{"compound": "blue bronze K3Mo10O30", "method": "DFT (LDA)", "atomic volume [Å3/atom]": 13.3, "measured": "volume 14.08 Å³/atom (diffraction)"}
{"compound": "tetragonal Si5C3", "space_group": "I-42m", "system": "+1.5% [001] uniaxial strain", "method": "DFT-r2SCAN", "atomic volume [Å3/atom]": 12.5}
{"compound": "tetragonal Cu2Al5", "space_group": "I4/mmm", "system": "-1.5% equibiaxial strain in (100)", "method": "DFT-PBEsol", "atomic volume [Å3/atom]": 14.5}
{"compound": "tetragonal RbNa2H2F", "space_group": "I4/mmm", "method": "DFT-PBEsol", "atomic volume [Å3/atom]": 17.8}